Calculated properties

Crystal & Space group & Case & Method & Remark & Result & measured \\
\hline
ordered AlP$_{0.5}$As$_{0.5}$ & #115 & - & DFT (PBEsol) & - & elastic stiffness coefficient c$_{33}$ 116.8 GPa; elastic stiffness coefficient c$_{44}$ 55.04 GPa; Poisson's ratio ν$_H$ in the Hill approximation 0.273; estimated Vickers hardness (empirical correlation) 6.411 GPa; polycrystalline longitudinal sound velocity 6.663 km s⁻¹; aggregate shear-wave velocity V$_S$ 3.722 km s⁻¹ & - \\
Zr$_2$RuC & #194 & - & DFT (r2SCAN) & - & elastic stiffness coefficient c$_{33}$ 336.4 GPa; elastic stiffness coefficient c$_{44}$ 59.71 GPa; Poisson's ratio ν$_H$ in the Hill approximation 0.308; polycrystalline longitudinal sound velocity 6.082 km s⁻¹; aggregate shear-wave velocity V$_S$ 3.204 km s⁻¹; θ$_D$^el 426.8 K & - \\
KLaF$_4$ & #123 & - & DFT (r2SCAN) & - & formation energy per atom -4.01 eV/atom & - \\
GaBAs$_2$ & #115 & ε$_{biax}$ = -1% in the (001) plane & DFT (PBEsol) & doubtful: the gap is so narrow that the bands may be crossed or inverted & calculated direct gap E$_g$,dir 0.568 eV & - \\
InTe & #194 & ε$_{biax}$ = -3.6% in the (0001) plane & DFT (LDA) & - & calculated direct gap E$_g$,dir 0.775 eV & InTe (P63/mmc): band gap 2.1 eV (film, 1 layer, scanning tunnelling spectroscopy) \\
HfSiC$_2$ & #160 & ε$_{biax}$ = -2.4% in the (0001) plane & MACE-MPA-0 (machine-learned potential) & - & volume 13.1 Å³/atom & - \\
Lu$_2$RhIr & #225 & wavelength: 633, thickness: 10 & DFT (r2SCAN) & - & C* value in CIELAB colour space 34; solar absorptance of a flat surface 36 %; T$_{vis}$ (daylight, 10 nm thick film) 46 %; hyperbolic bandwidth 0.00 eV; reflectance difference between polarizations at 633 nm 0 points & - \\
LiAsTe2 & R-3m & - & DD-RSH-CAM with spin-orbit coupling & - & offset of the lowest direct gap above the band gap calculated with DD-RSH-CAM 0.31 eV & - \\